Calculated properties

At the DD-RSH-CAM level, O on P's site in BaP8 [P-1] (site 2i at 0.1 0.38 0.67) shows a (+1/−1) level relative to the valence band maximum of 0.57 eV and a (+1/−1) level's depth below the conduction band minimum of 0.89 eV.

According to PBEsol, BaTiO3 [Amm2] (+3.38% shear strain between [100] and [001]) has a lowest optical phonon frequency at Γ (imaginary shown as negative) of 157.0 cm-1, a mean electronic dielectric constant ε∞ of 5.954 and a static refractive index n(0) averaged over directions of 2.440. In experiments on unstrained BaTiO3 (orthorhombic, Amm2), the refractive index is 2.395 (at 589 nm, least principal value). In experiments on unstrained BaTiO3 (tetragonal perovskite, P4mm), the electronic permittivity is 5.3 (single crystal, ellipsometry).

At the r2SCAN with HSE06 band edges level, S replacing O (SO) in monoclinic CaO₂ [C2/c] (in equilibrium with the phases into which the crystal would decompose) (remark: further charges may be stable) shows an E_f(q = +1, EF = E_VBM) of 8.54 eV and an E_f(q = 0, EF = E_VBM) of 9.61 eV.

At the r2SCAN level, Ba4GeN4 [P-1] shows an average volume of barium atoms by Bader partitioning of 26.1 Å3, an average volume of germanium atoms by Bader partitioning of 10.5 Å3 and an average volume of nitrogen atoms by Bader partitioning of 18.1 Å3.

According to HSE06, orthorhombic BaMnSi [Cmcm] has a calculated VBM–CBM gap of 0.00 eV.

According to HSE06, CrB-type NbB (-1.6% biaxial strain in the (001) plane) has a lowest optical phonon frequency at Γ (imaginary shown as negative) of 229.2 cm-1.

According to HSE06, orthorhombic ZnSbS [Pmn2₁] (on the lattice of CoSbS) has a calculated VBM–CBM gap of 0.00 eV.

According to r2SCAN, tetragonal Ag₈Zn [I4/mmm] has a L* (CIELAB colour) of 98, a CIE 1976 a* coordinate of 0.00, a CIE 1976 b* coordinate of 2 and a C*ab of 2.

According to r2SCAN, tetragonal Nb₂Pd₃ [I4/mmm] has an absorption cross section per unit volume of a small sphere in water from 400 to 700 nm of 15 μm²/μm³ and an absorption cross section per unit volume of a small sphere in water from 700 to 1350 nm of 3.2 μm²/μm³.

At the r2SCAN+U level, Co2Ge3SbO12 [Cmm2] shows a mass per unit volume of 6.29 g/cm^3 and a signed distance to the hull of all other phases (positive above) of 60 meV per atom.

According to r2SCAN with HSE06 band edges, F replacing O (FO) in Ruddlesden-Popper Sr₂HfO₄ [I4/mmm] (site 4e at 0 0 0.16) (remark: The perfect crystal gains by a distortion that a defect or a carrier set off in another calculation, so it is probably unstable at 0 K, and these numbers are for the undistorted form) has a photoluminescence linewidth at 300 K for recombination of a valence-band hole with the defect in charge state -1 of 0.60 eV.

At the r2SCAN level, monoclinic Ba₂Zr₂TiO₈ [Cm] shows a formation enthalpy of -3.50 eV atom⁻¹.

According to HSE06, monoclinic Li₈Sr₃Ca₃CuP₃N₁₂ [P2₁] has a calculated band gap with SOC of 3.18 eV, a mass per unit volume of 3.47 g/cm^3 and a signed distance to the hull of all other phases (positive above) of 29 meV per atom.

According to r2SCAN, D023 HfAl₃ has a modulus of rigidity of 91 GPa and a modulus of elasticity of 216 GPa.

According to r2SCAN+rVV10, monoclinic C₆H₈Mn₃O₁₀P₂ [P2₁/c] has a Curie temperature of 9.0 K, a MFA critical temperature Tc of 50 K, a Curie–Weiss temperature of -77 K and a magnon bandwidth of 6.9 meV.

According to SevenNet-0 (machine-learned potential), NbMo2Si6 [C222] (+2% biaxial strain in the (001) plane) has a lowest optical phonon frequency at Γ (imaginary shown as negative) of 86.98 cm-1.